Simulation summary

[PBEsol+DMFT] Mo3VS8 [P-6m2], at 4.5 GPa: electronic specific heat coefficient = 10.79 mJ/(mol K²)
[PBEsol+DMFT] Ni3AuO [#221]: electronic specific heat coefficient = 31.070 mJ/(mol K²)
[PBEsol+DMFT] Ta2WV [P4/mmm]: electronic specific heat coefficient = 13.968 mJ/(mol K²)
[PBEsol+DMFT] delafossite PdCoO2 [#166], -0.75% strain applied along the [1-100] axis: electronic specific heat coefficient = 1.336 mJ/(mol K²) [measured: unstrained PdCoO2 (R-3m): Sommerfeld coefficient = 1.28 mJ/(mol K²)]
[PBEsol+DMFT] FeRhS4(010) [#14], t_film = 8.2 Å: electronic specific heat coefficient = 10.890 mJ/(mol K²)
[PBEsol+DMFT] ordered Hf0.5Ti0.5N [#166]: electronic specific heat coefficient = 2.168 mJ/(mol K²)
[PBEsol+DMFT] full-Heusler ZrCo2Ga, -2% biaxial strain parallel to (001): electronic specific heat coefficient = 14.348 mJ/(mol K²)
[PBEsol+DMFT] La2NiPtGa4Al8 [I4/mmm]: electronic specific heat coefficient = 8.30 mJ/(mol K²)